{"formula": "ordered In0.75Al0.25P", "sg": "P3m1, No. 156", "xc": "GFN1-xTB (tight binding)", "volume [Å³/atom]": 25.2}
{"formula": "rocksalt magnesium sulphide", "case": "under biaxial strain of +2% in the (001) plane", "xc": "RPBE", "volume [Å³/atom]": 18.9, "observed": "unstrained MgS (Fm-3m): volume 17.61 Å³/atom (diffraction)"}
{"formula": "Hf3IrPt2Sn3", "sg": "Imm2, No. 44", "case": "nonmagnetic calculation", "xc": "PBE", "volume [Å³/atom]": 21.7}
{"formula": "SrMg2Sb2", "sg": "P-3m1", "case": "-2% biaxial strain in the (0001) plane", "xc": "PBEsol", "volume [Å³/atom]": 28.9, "observed": "unstrained SrMg2Sb2 (P-3m1): volume 29.96 Å³/atom (diffraction)"}